First-principles data

BaBiO$_2$Cl (Cmcm); DFT-r2SCAN; ε$_s$ 12.1
orthorhombic BaSi$_2$; DFT-r2SCAN; ε$_s$ 17.3
SrAs$_2$O$_6$ (P6$_3$/mcm); DFT-r2SCAN; ε$_s$ 9.1
CsTaB$_2$O$_6$ (Pmn2$_1$); DFT-r2SCAN; ε$_s$ 14.1
oldhamite (CaS); revPBE; ε$_s$ 12.8 [measured: static permittivity = 9.3]
double perovskite Sr$_2$AlTaO$_6$; DFT-r2SCAN; ε$_s$ 23.3 [measured: static permittivity = 12]
Ba2Ca4Se5S (C2); DFT-PBEsol; ε$_s$ 16.2
HoTaO4 (C2/c); DFT-r2SCAN; ε$_s$ 18.6
CsRbK$_2$O$_4$ (C2); DFT-PBEsol; ε$_s$ 7.6
CdZn$_4$Te$_5$ (Imm2); DFT-PBEsol (remark: doubtful); ε$_s$ 11.7
pyrochlore Y$_2$Zr$_2$O$_7$; DFT-r2SCAN; ε$_s$ 40.3
Sr$_2$AlNbO$_6$ (I4/m), -1.2% axial strain in the [110] direction; DFT-r2SCAN (remark: doubtful); ε$_s$ 25.3 [measured: unstrained Sr2AlNbO6 (Fm-3m): static permittivity = 18.7 (polycrystal, 90 K, capacitance bridge)]
TlCu2O2 (Imma); r2SCAN and HSE06; ε$_s$ 13.4
KLaS$_2$ (R$\bar{3}$m), -1.5% axial strain in the [1$\bar{1}$00] direction; DFT-PBEsol; ε$_s$ 12.5
C2H6SeSCl2 (P21); r2SCAN and r2SCAN+rVV10; ε$_s$ 7.0
CdSiN$_2$ (I$\bar{4}$2d), (001)-plane biaxial strain: -1.2%; SOGGA; ε$_s$ 10.7
perovskite NaUO$_3$; r2SCAN+U and HSE06; ε$_s$ 17.3
CaIn$_2$O$_4$ (Fd$\bar{3}$m); DFT-r2SCAN; ε$_s$ 9.3
CsCl-type TlI; r2SCAN and r2SCAN+rVV10; ε$_s$ 40.7 [measured: static permittivity = 29.6 (cubic, 293 K, at 10 kHz)]
KBaFeO$_3$ (Cmce); r2SCAN+U and HSE06; ε$_s$ 14.5
Zn$_2$NiSeO$_6$ (C2/c); r2SCAN+U and HSE06; ε$_s$ 11.2
Ag(O$_2$)F (Cmcm); r2SCAN+rVV10 and HSE06; ε$_s$ 7.2
PdRhF6 (P21/c); r2SCAN and HSE06; ε$_s$ 7.1
CaPdTeO6 (P-31c); DFT-r2SCAN; ε$_s$ 9.8
InScAl3N5 (R3m), +2.4% uniaxial strain along [0001], other dimensions held; DFT-r2SCAN; ε$_s$ 10.4
K$_2$NaGaP$_2$ (Ibam); r2SCAN and r2SCAN+rVV10; ε$_s$ 10.8
BeZn$_3$S$_3$Se (Cm); DFT-PBEsol; ε$_s$ 8.8
Bi$_2$FeF$_8$ (C2/m); r2SCAN+U and HSE06; ε$_s$ 18.3
HfZr$_2$TiO$_8$ (P$\bar{4}$2m); DFT-PBEsol; ε$_s$ 31.3
Rb$_3$VF$_6$ (C2/m); r2SCAN+U and HSE06; ε$_s$ 6.2
Rh2O3(II)-type In$_2$O$_3$; DFT-r2SCAN; ε$_s$ 13.5
InGa$_6$P$_7$ (R3m); DFT-PBEsol (remark: doubtful); ε$_s$ 13.0